Within a Pourbaix diagram (r²SCAN, with tabulated energies of ions and oxides), NaLaTa2O7 [I-4m2, No. 119] (pH: 7) is found to have a thermodynamic driving force for aqueous decomposition at pH 7 and a potential of 1.23 V of 0.10 eV atom⁻¹, a mole fraction of constituent elements other than O and H leached or evolved as gas at 1.23 V, pH 7 of 33 % and a volume ratio of oxygen-containing solid products to the parent phase at pH 7 and 1.23 V of 0.7.